r²SCAN predicts that hexagonal PbTh3C2 (P6_3/mmc) has a magnetization M of 0.00 μB/atom. OFR2 gives Ag3AsSe4 (P-43m) a ΔHf of -0.03 eV/atom. r²SCAN predicts that triclinic MgSi (P-1) has a minimum Si–Si interatomic distance of 2.38 Å and a nearest-neighbour Mg–Si distance of 2.70 Å. r²SCAN gives rhombohedral YNa2RbCl6 (R3) a lowest optical-branch frequency at the BZ center (negative for an imaginary mode) of 49.31 cm-1, a direction-averaged optical dielectric constant of 2.483, a mean long-wavelength refractive index of 1.576 and a Δn (ne − no) of -0.002. PBEsol predicts that CaCuF6 (R-3) (-1.6% biaxial strain in the (0001) plane) (remark: doubtful: the average over energy may be far from the value at the Fermi level itself, and can even change the other way) has a DOS near EF (about ±0.2 eV) of 0.651 states/eV per atom. HSE06 predicts that tetragonal InAuCa2 (P4/mmm) (remark: doubtful: it relaxed to a cell whose proportions differ from the given one's by over 8%) has a K0 of 40 GPa. r2SCAN+rVV10 with HSE06 band edges gives ferroelectric orthorhombic HfO2(100) grown on Fe2O3(10-11) a valence band offset of HfO2 with respect to Fe2O3 of -0.66 eV and a conduction band offset of HfO2 with respect to Fe2O3 of 1.93 eV. r2SCAN+rVV10 predicts that orthorhombic SrB2Se6 (Cmce) has a strontium electric field gradient (Vzz) of 4.13 ×10²¹ V/m², an asymmetry parameter of the electric field gradient at Sr of 0.73, a Sr quadrupolar coupling constant CQ (absolute value) of 30.5 MHz, a position of the highest-frequency peak in the strontium NQR spectrum of 4.86 MHz, a boron electric field gradient (Vzz) of -0.29 ×10²¹ V/m² and an asymmetry parameter of the electric field gradient at B of 0.93. r²SCAN gives the Cu interstitial in non-crystalline O-Al-Mg (28.6 at.% Al and 14.3 at.% Mg, balance O) (site-averaged, EF at VBM, μ_Cu from fcc Cu) (remark: the same calculation in HSE06 failed its lab check; a learned potential made the glass) an E_f (q = +3) of -0.45 eV, an E_f (q = +2) of -1.18 eV, an E_f (q = +1) of -0.21 eV, an E_f (q = 0) of 3.42 eV and an E_f (q = -1) of 6.60 eV. r²SCAN predicts that MgZnSeS (P3m1) has a K0 of 62 GPa. HSE06 gives Y2SnAlC (P4/mmm) a lowest optical-branch frequency at the BZ center (negative for an imaginary mode) of 91.10 cm-1. r2SCAN+rVV10 gives Li4InBr5 (P3m1) a splitting of the top two valence bands of 0.60 eV. r²SCAN gives a (110)-oriented surface of scheelite HfGeO4 (terminated by O over O and HfGe) a surface energy per unit area of 1.67 J/m2. HSE06 gives TlCrF4 (C2/c) a largest unsigned sphere-projected magnetic moment among chromium sites of 2.40 μB. r²SCAN predicts that amorphous SiO2/largely crystalline HfO2 with an oxide layer of 75% Sc and 25% Ba (remark: a learned potential made the glass) has a shift in threshold voltage of -0.555 V, a change in thickness on adding the layer of 2.380 Å and a relative energy per cation (crystalline oxide = 0) of -0.338 eV. r2SCAN with spin–orbit coupling predicts that electrons in Ag2InAlO4 (P-3m1) (remark: The undoped crystal's own electrons and holes change the coefficient by 10 μV/K or more up to 10¹⁸ per cm³ at 900 K, and the second set's often at heavier doping and lower temperature too. Those values hang on the gap, and on giving electrons and holes the same relaxation time. r2SCAN usually makes a gap too narrow. HSE06 gives these bands a gap of 2.03 eV) has a 600 K Seebeck coefficient when doped to 1e+18 carriers per cubic centimeter of -466 uV/K, a 600 K Seebeck coefficient when doped to 1e+19 carriers per cubic centimeter of -272 uV/K and a 600 K Seebeck coefficient when doped to 1e+20 carriers per cubic centimeter of -105 uV/K. r2SCAN+rVV10 with HSE06 band edges predicts that Tb on Ag's site in Ag2Ga2Te3Se (C2) (in the growth that favours it most) (remark: further charges may be stable) has a formation energy for EF in the middle of the band gap of 2.73 eV. PBE gives alpha-Bi2O5Se (Aem2) a volume of 17.0 A^3/atom. Experimentally, it has a volume of 15.91 Å³/atom (293 K, diffraction). r²SCAN gives HfTi2Si2 (P4/mbm) a worst-axis resistivity scaling figure of merit ρ0 × λ of 18.4 ×10⁻¹⁶ Ω m². r2SCAN+rVV10 predicts that orthorhombic Cs5P2I2 (Cmce) has a phosphorus electric field gradient (Vzz) of -8.15 ×10²¹ V/m², an asymmetry parameter of the electric field gradient at P of 0.22, an iodine electric field gradient (Vzz) of 3.67 ×10²¹ V/m², an asymmetry parameter of the electric field gradient at I of 0.02, an I quadrupolar coupling constant CQ (absolute value) of 61.0 MHz and a position of the highest-frequency peak in the iodine NQR spectrum of 18.3 MHz. r²SCAN gives tetragonal Al2PdNi2 (P4/mbm) an ε2^inter(0.5 eV) of 29, an ε2^inter(0.75 eV) of 35, an ε2^inter(1 eV) of 30, an ε2^inter(1.25 eV) of 22, an ε2^inter(1.5 eV) of 20 and an ε2^inter(2 eV) of 14. r2SCAN+rVV10 predicts that orthorhombic VCN2F (Cmcm) has a V 3d PDOS per atom integrated over occupied states of 3.2, a V 3d-band center vs. VBM (occupied states) of -2.60 eV, a C 2p PDOS per atom integrated over occupied states of 1.8, a C 2p-band center vs. VBM (occupied states) of -6.15 eV, a N 2p PDOS per atom integrated over occupied states of 3.9 and a N 2p-band center vs. VBM (occupied states) of -5.10 eV. r²SCAN gives orthorhombic Ni3Dy2B6 (Cmmm) a 11 component of the elastic stiffness tensor in Voigt notation of 365 GPa, a 12 component of the elastic stiffness tensor in Voigt notation of 118 GPa, a 13 component of the elastic stiffness tensor in Voigt notation of 114 GPa, a 22 component of the elastic stiffness tensor in Voigt notation of 423 GPa, a 23 component of the elastic stiffness tensor in Voigt notation of 92.7 GPa and a 33 component of the elastic stiffness tensor in Voigt notation of 359 GPa. HSE06 predicts that monoclinic LiYBaTe3 (P2_1/m) (using the BaYLiSe3 cell parameters) has a calculated direct band gap of 1.022 eV and an orientationally averaged effective hole mass (harmonic average) of 0.461 m_e. HSE06 gives monoclinic PbNiLi2O4 (P2/m) a calculated band-gap energy of 2.44 eV. r2SCAN+rVV10 predicts that La6P3SeS2 (C2/m) has an ε2^inter(0.5 eV) of 3.8, an ε2^inter(0.75 eV) of 1.6, an ε2^inter(1 eV) of 0.73, an ε2^inter(1.25 eV) of 0.36, an ε2^inter(1.5 eV) of 0.26 and an ε2^inter(2 eV) of 0.62. r2SCAN+rVV10 gives monoclinic C4H12Cl2FeO4 (P2_1/c) a ΔHf of -0.65 eV/atom. r2SCAN with HSE06 band edges predicts that Ti on Sm's site in Sm2Ti2O5S2 (I4/mmm) (remark: further charges may be stable) has a number of unpaired spins in the +1 charge state (4f electrons not counted) of 0.00 and a number of unpaired spins in the 0 charge state (4f electrons not counted) of 1. r2SCAN+U gives BiMoF6 (R-3) a nearest-neighbour Mo–F distance of 2.07 Å and a nearest-neighbour Bi–F distance of 2.27 Å. HSE06 predicts that monoclinic Fe2CaSi4O12 (C2) has a calculated minimum direct band gap of 4.10 eV. PET-OMat-S (machine-learned potential) predicts that orthorhombic Cu8VNb (Cmmm) has a Hill-averaged shear modulus GH of 50.19 GPa, an E_Hill of 135.2 GPa, a ν (Hill average) of 0.347, a polycrystalline longitudinal sound velocity of 5.006 km s⁻¹, a speed of sound (shear waves, polycrystal) of 2.424 km s⁻¹ and a Debye temperature (elastic) of 347.8 K. SevenNet-l3i5 (machine-learned potential) predicts that a neutral vacancy on the Y sublattice in tetragonal Pd6Y2B (P4/mmm) (36-atom supercell, referenced to the pure elements) has an energy of formation of 3.40 eV.